r2SCAN+rVV10, with HSE06's ε∞ run on orthorhombic dysprosium orthoferrite finished: static k value = 26.8; vs experiment: static permittivity = 24.2 (along b, 2 K, LCR meter at 27 kHz)
r2SCAN+U and HSE06 run on manganese orthotellurate in #148 finished: static k value = 11.6
DFT-r2SCAN run on Ho3ScO6 in #148 finished: static k value = 12.7
r2SCAN and r2SCAN+rVV10 run on Tl4SiS4 in #9 finished: static k value = 26.6
DFT-PBEsol run on scheelite-type strontium molybdate, (100) biaxial strain, ε = +3% finished: static k value = 10.5; vs experiment: unstrained SrMoO4 (I41/a): static permittivity = 9.49 (ceramic, microwave frequency)
DFT-PBEsol run on Zn3SeTe2 in P63mc (remark: doubtful) finished: static k value = 11.1
DFT-PBEsol run on chalcopyrite BeGeP2 (remark: doubtful) finished: static k value = 12.0
revPBE+D3 run on orthorhombic perovskite samarium scandate finished: static k value = 25.5; vs experiment: static permittivity = 24 (capacitance at room temperature)
DFT-r2SCAN run on calcium hexaborate in #14 finished: static k value = 5.5
DFT-PBEsol run on CsKAgSb in #40 finished: static k value = 12.7
DFT-PBEsol run on Na2Li2CaP2 in #166, ε = -2.4% along [1-100], all other strain components zero (remark: doubtful) finished: static k value = 15.3
r2SCAN+D3(BJ) run on Be2SeTe in I-42d, +2.25% biaxial strain in the (100) plane finished: static k value = 8.1
DFT-r2SCAN run on BaZn(SeO3)2 in #14 finished: static k value = 8.9
DFT-r2SCAN run on brannerite-type magnesium metavanadate finished: static k value = 14.2
r2SCAN and r2SCAN+rVV10 run on K4Au6S5 in P-62c finished: static k value = 7.5
DFT-PBEsol run on NaAgCdSnS4 in I-4 (remark: doubtful) finished: static k value = 9.2
DFT-PBEsol run on Hf3ZrO8 in #38, (001) biaxial strain, ε = +1% finished: static k value = 136.4
DFT-r2SCAN run on Ca5P8 in #12 finished: static k value = 15.7
r2SCAN+U and HSE06 run on K2MnCl6 in Fm-3m finished: static k value = 7.2
DFT-PBEsol run on 15R-zinc sulfide, ε = -4.5% along [1-100], all other strain components zero finished: static k value = 8.5; vs experiment: unstrained ZnS (phase not stated): static permittivity = 8.3 (bulk value)
r2SCAN+U and HSE06 run on NiV2Te2O10 in #2 finished: static k value = 22.3
DFT (LDA) run on BaSrO4 in #47, (1+1) SL finished: static k value = 11.0
DFT-r2SCAN run on CaAlAsO in #186 finished: static k value = 11.5
r2SCAN+D3(BJ)-ATM run on LiNbO3-type lithium tantalate finished: static k value = 36.7; vs experiment: static permittivity = 43 (trigonal, single crystal)
DFT-r2SCAN run on yttrium thiophosphate in #142 finished: static k value = 10.8
DFT-r2SCAN run on AgPtAsS2 in #36 finished: static k value = 19.2
DFT-r2SCAN run on BaSn2O3 in #15 finished: static k value = 18.3
DFT-PBEsol run on PbMg2ZnSe4 in #6 finished: static k value = 12.1
DFT-r2SCAN run on NaP4N7 in #15 finished: static k value = 8.4
DFT-r2SCAN run on RbCa(CO3)F in P-62m finished: static k value = 7.4
DFT-PBEsol run on cesium nitrate in #59, +2% biaxial (100) strain at constant perpendicular cell length finished: static k value = 7.7; vs experiment: unstrained CsNO3 (P31): static permittivity = 9.4 (in the basal plane, 298 K, at 0.5 MHz)
DFT-r2SCAN run on BaSr2O3 in Immm finished: static k value = 28.4